The electron affinity of potassium is 0.50 eV.

Calcium's electron affinity is 0.025 eV.